Mg₂SrN₂ (P3̄m1, trigonal) by B3LYP => theoretical direct gap E_g,dir 3.545 eV
zinc-blende HgTe, external pressure of 8 GPa by PBEsol0 => theoretical VBM–CBM gap 0.99 eV; vs experiment: HgTe (zincblende, F-43m) at ambient pressure: band gap = 0.0 eV (298 K, zero-gap, direct)
CoF (Fm-3m), double counting: following, kelvin: 600 by PBEsol+DMFT at 600 K, paramagnetic => energy gap from paramagnetic DMFT 0.7 eV, DMFT long-time local moment along one axis in the paramagnetic state, maximum over sites 2.0 Bohr magnetons, maximum instantaneous local moment along a single axis (DMFT) 1.99 Bohr magnetons
CaBa₂F₆ (P3̄m1, trigonal) by HSE06 => theoretical VBM–CBM gap 8.41 eV
NiMoWTi (F4̄3m, cubic) by PET-OMat-S (machine-learned potential) => wavenumber of the lowest-lying optical phonon at the Brillouin zone centre (negative if imaginary) 146.9 cm-1
La₄O₄SeS (P2/c, monoclinic) by PBE => ΔH_f -3.12 eV/atom
TiTaRu2 (P4/mmm) by PBEsol => bulk modulus K 252 GPa
RbLu2OF5 (P3m1) by HSE06 => theoretical VBM–CBM gap 7.07 eV
MgZnO2 (P4/mmm) by PET-OMAD-S (machine-learned potential) => mean atomic volume 9.6 Å³/atom
NiTiSi₄ (P4/mmm, tetragonal), Pt at the Ni position (Pt_Ni), on 1 of 4 sublattice sites by r2SCAN => a 3.570 Å, c lattice constant 7.024 Å, average of the 8 shortest interatomic distances from the doping site 2.460 Å, per-atom volume change ΔV/V_0 2.445 %
BeB₆ (Fm3̄m, cubic) by PBE => net magnetic moment μ 0.00 μB per atom
V₂CrO₆ (P4₂nm, tetragonal) by r2SCAN+U => density 4.73 g cm⁻³, energy above the convex hull of competing phases 41 meV atom⁻¹
InTlSi₂Se₆ (P1, triclinic) by r2SCAN+rVV10 => net magnetic moment μ 0.00 μB per atom
GaAcO (P2₁/m, monoclinic), wavelength: 1064, thickness: 10 by r2SCAN => colour coordinate b* 2, chroma 4, integrated solar absorptance A_sol of an optically flat surface 62 %, luminous transmittance in daylight (10 nm film) 39 %, width of the spectral range with hyperbolic behavior 0.39 eV, reflectance contrast between polarisations at 1064 nm 29 points
MnTe (P6₃/mmc, hexagonal), external pressure of 2 GPa by MACE-MPA-0 (machine-learned potential) => mean atomic volume 22.5 Å³/atom; vs experiment: MnTe (P63/mmc) at ambient pressure: volume = 25.20 Å³/atom (diffraction)
Ru₃Zr₁₀Sc₇ (P1, triclinic) by r2SCAN => electron group velocity at the Fermi surface 1.16 10⁵ m/s